## Ba3BrCl5 in Amm2
r2SCAN results
cell volume per atom: 30.6 Å3/atom

## LiScP2O7 in P21, electrons
r2SCAN with spin–orbit coupling results
remark: The electrons are so heavy that they may hop rather than move in bands, which the calculation assumes
900 K Seebeck coefficient when doped to 1e+18 carriers per cubic centimeter: -809 uV/K
900 K Seebeck coefficient when doped to 1e+19 carriers per cubic centimeter: -610 uV/K
900 K Seebeck coefficient when doped to 1e+20 carriers per cubic centimeter: -412 uV/K
900 K Seebeck coefficient when doped to 1e+21 carriers per cubic centimeter: -215 uV/K

## Ba-Mg-Al compound Ba4MgAl in P4/mmm, on the lattice of Ba4MgIn
SevenNet-0 (machine-learned potential) results
remark: without LO-TO splitting
top zone-centre optical mode: 151 cm⁻¹

## PtSi3As2 in P1, V_Pt defect, site 1a at 0 0 0
r2SCAN with HSE06 band edges results
unpaired electron number in the q = 0 state: 0.00
unpaired electron number in the q = -1 state: 1

## boron monoselenide (BSe) in Cmc2_1, (023) face
r2SCAN+D4 results
remark: perhaps lowered by a distortion
specific surface energy: 0.33 J m⁻²

## RbEu(SO4)2 in C2/c
r2SCAN results
avg. on-site spring constant k of Rb: 29 N/m
avg. on-site spring constant k of Eu: 182 N/m
avg. on-site spring constant k of S: 1193 N/m
avg. on-site spring constant k of O: 352 N/m

## GdLuO3 (gadolinium lutetium oxide) in Pnma, (001) face, outermost layer 2 O, subsurface O, from the bulk band edges
HSE06 results
surface ionization energy: 6.42 eV

## Co-V-Al compound CoVAl in I4mm
PBEsol results
remark: without LO-TO splitting
top zone-centre optical mode: 372 cm⁻¹

## TaN(110)–MoSi2N4 monolayer interface
r2SCAN+rVV10 results
rigid work of separation: 1.08 J m⁻²
equilibrium interlayer distance deq: 2.48 Å
WF of the contact: 4.22 eV
change in E_vac after adding the 2D layer: -0.766 eV

## RbLi2BiI6 in R-3
r2SCAN+rVV10 results
Bader partial charge averaged over Rb sites: 0.84 e
Bader partial charge averaged over Li sites: 0.91 e
Bader partial charge averaged over Bi sites: 1.22 e
Bader partial charge averaged over I sites: -0.65 e

## tin diselenide (SnSe2) in Fdd2
r2SCAN results
cell volume per atom: 35.9 Å3/atom
expt.: SnSe2 (P-3m1): volume 25.64 Å³/atom (diffraction)

## NbGe2O6 in P-31m
TPSS results
near-Fermi-level density of states (DOS, window half-width ≈ 0.2 eV): 0.370 states/eV per atom

## Al4SiO8 in C2/m, V_Si defect, in the growth that favours it most
r2SCAN with HSE06 band edges results
remark: further charges may be stable
formation energy at the VBM for charge state +1: 6.25 eV
formation energy at the VBM for charge state 0: 7.65 eV
formation energy at the VBM for charge state -1: 9.62 eV
formation energy at the VBM for charge state -2: 11.75 eV
formation energy at the VBM for charge state -3: 14.28 eV
formation energy at the VBM for charge state -4: 18.63 eV

## LuSc2In2N5 in Imm2
PBEsol results
softest optical mode frequency at q = 0 (negative if unstable): 92.33 cm⁻¹

## Nb-Rh-Sn compound Nb6RhSn in Pm-3
r2SCAN results
formation energy: -0.22 eV atom⁻¹

## Cs5Ti2S6 (cesium titanium sulfide) in C2/c
r2SCAN+rVV10 results
formation energy: -1.61 eV atom⁻¹

## ZnNiF6 (zinc nickel fluoride) in R-3
r2SCAN results
mass per unit volume: 4.47 g/cm^3
energy relative to competing phases: -98 meV/atom
energy of cohesion: 3.48 eV atom⁻¹

## Heusler Rh2MnSn
r2SCANh results
formation energy: -0.73 eV atom⁻¹

## Y2Ni3RuSi4 (yttrium nickel ruthenium silicide) in P-4m2
r2SCAN results
stiffness matrix element C11: 278 GPa
stiffness matrix element C12: 86.9 GPa
stiffness matrix element C13: 110 GPa
stiffness matrix element C33: 245 GPa
stiffness matrix element C44: 99.8 GPa
stiffness matrix element C66: 88.2 GPa

## Pd-Mg-Sn compound PdMgSn in F-43m
PBEsol results
softest optical mode frequency at q = 0 (negative if unstable): 155.4 cm⁻¹

## Ac2MnO2Se2 in P-4m2
r2SCAN results
nearest-neighbour bond length d(Ac–O): 2.46 Å
nearest-neighbour bond length d(Mn–Se): 2.56 Å

## NaNF in P21/c
r2SCAN results
formation energy: -1.91 eV atom⁻¹

## w-aluminum nitride, Ge_Al-Y_Al associate
HSE06 results
metastable (+/0) defect level above the top of the valence band: 4.85 eV
metastable (+/0) defect level below the bottom of the conduction band: 0.75 eV

## TlBaF5 (thallium barium fluoride) in Pmn2_1
HSE06 results
calculated minimum direct band gap: 4.38 eV